The electron affinity of Dy is 1.5 kJ/mol.

Yb has no positive electron affinity: its atomic anion is unbound.

What is the electron affinity of Lu? It is 23 kJ/mol.

What is the electron affinity of Hf? It is 17 kJ/mol.

The electron affinity of the Ta atom is 32 kJ/mol.

The electron affinity of the W atom is 79 kJ/mol.

What is the electron affinity of Re? It is 5.8 kJ/mol.

The electron affinity of Os is 104 kJ/mol.

Ir's electron affinity is 151 kJ/mol.

The measured electron affinity of Pt is 205 kJ/mol.